DFT results

orthorhombic GeS (space group Pnma), 2D sheet, 3 layers / rev-vdW-DF2 (remark: doubtful) / energy of cleavage: 0.48 J m⁻²
GaTe2Se4Cl3 (space group Cm) / rev-vdW-DF2 / net magnetization: 0.00 μB/atom
zinc-blende ZnO, +2% uniaxial strain along [001] / Tersoff (force field) / V/N: 11.9 Å³/atom [expt.: unstrained ZnO (P63mc): volume 11.90 Å³/atom (293 K, diffraction)]
thallium barium chloride Tl3BaCl5 (space group P4/nmm) / an optimally tuned hybrid with spin-orbit coupling / calculated VBM–CBM gap: 4.54 eV
potassium beryllium manganese fluoride KBeMnF6 (space group C2/c) / HSE06 / calculated VBM–CBM gap: 4.79 eV
CaBiO2Br (space group I4mm) / r2SCAN / ε_∞: 4.46 / frequency of the lowest Γ-point optical mode: 58 cm^-1 / max. Gamma-point phonon frequency (incl. LO/TO splitting): 536 cm^-1 / average frequency ω_avg of the polar lattice vibrations: 78 cm^-1
K2BaSn4 (space group I4/mcm) / PBE / net magnetization: 0.00 μB/atom
platinum zinc silicide Pt7ZnSi (space group Amm2) / r2SCAN / density: 17.76 g/cm^3 / cohesive energy: 5.52 eV atom⁻¹ / Fermi-level density of states: 0.63 per eV per atom
10^16 cm⁻³ Li-doped CuBr from growth at 100 °C and anion share 0.69 / VASP (PBEsol with hybrid band edges) / log₁₀ of the hole density in cm⁻³: 14.78 / acceptor ionization energy: 0.238 eV / common logarithm of the compensating charge per cubic centimetre: 18.42 / chemical-potential supersaturation: -0.434 eV
FeBO3 (space group Pnma) / r2SCAN+U / E_f: -2.16 eV atom⁻¹
CON2S2 (space group C2/c) / r2SCAN+D4 / net magnetization: 0.00 μB/atom
wurtzite CdS (space group P6_3mc) / HSE06@PBE / calculated minimum vertical band gap: 2.125 eV [expt.: band gap 2.4 eV (295 K)]
antifluorite Mg2Sn (space group Fm-3m), +2% biaxial strain in the (001) plane / r2SCAN / lowest zone-centre optic mode frequency (negative when imaginary): 182.9 cm^-1
Cs3KCl4 (space group Pm-3m) / PBEsol / E_f: -1.98 eV atom⁻¹
Zr2COI2 (space group P2/c) / r2SCAN+D4 / E_f: -1.65 eV atom⁻¹
scandium niobium oxide ScNbO4 (space group I-4m2) / HSE06 / calculated direct gap E_g^dir: 3.80 eV / density: 4.28 g/cm^3 / signed distance to the hull of all other phases (positive above): 24 meV/atom [expt.: ScNbO4 (monoclinic wolframite-type, P2/c): band gap 4.8 eV (powder, UV-vis diffuse reflectance)]
MoS2 with 20% WS2, doped with 10^17.5 cm⁻³ Ti, grown at 1025 °C with anion share 0.7 / our DFT code (r2SCAN) / acceptor ionization energy: 0.218 eV / log10 of the solubility limit in cm⁻³: 19.03 / chemical-potential supersaturation: -0.479 eV
NaSc3Bi2Te2 (space group R-3m), pH: 7 / a Pourbaix diagram (r2SCAN+rVV10, with tabulated energies of ions and oxides) / Pourbaix decomposition energy at pH 7 and 1.23 V: 4.67 eV atom⁻¹ / fraction of non-O, non-H atoms dissolved or released as gas at pH 7 and 1.23 V: 12 % / volume ratio of oxygen-containing solid products to the parent phase at pH 7 and 1.23 V: 1.2
Cs2Fe3As4 (space group Ibam) / r2SCAN / density: 5.06 g/cm^3 / signed distance to the hull of all other phases (positive above): 118 meV/atom / cohesive energy: 3.29 eV atom⁻¹
akimotoite (MgSiO3) / PBE+D3(BJ) / E_f: -2.79 eV atom⁻¹ [expt.: formation enthalpy -1490 kJ/mol, or -3.0875 eV/atom (ilmenite, 298 K)]
barium gold oxide Ba3Au2O6 (space group C2/m), no spin / r2SCAN+rVV10 / E_f: -1.88 eV atom⁻¹
potassium manganese phosphide KMnP (space group P4/nmm) / r2SCAN+rVV10 / highest magnetic moment on any atom: 3.89 Bohr magnetons / saturation magnetisation μ_0M_s: 0.00 T / energy by which FM order is favored over the best competing order: -472.4 meV per magnetic atom [expt.: ordered moment 3.96 μB (powder, for Mn, 12 K, neutron diffraction)]
calcite-type ScBO3 / PBEsol / lowest zone-centre optic mode frequency (negative when imaginary): 175.3 cm^-1 / κ_l,avg (300 K): 15.15 W/mK / phonon thermal conductivity κ_ph in the plane normal to c at room temperature: 15.69 W/mK / c-axis lattice thermal conductivity at room temperature: 14.07 W/mK / average lattice thermal conductivity of the isotopically pure crystal at room temperature: 15.27 W/mK [expt.: thermal conductivity 23 W/(m K) (along c, 300 K, absolute steady-state longitudinal heat flow)]
palladium thallium iodide PdTl3I (space group Pm-3m) / HSE06 with spin-orbit coupling / HSE06 band gap including spin–orbit coupling: 0.00 eV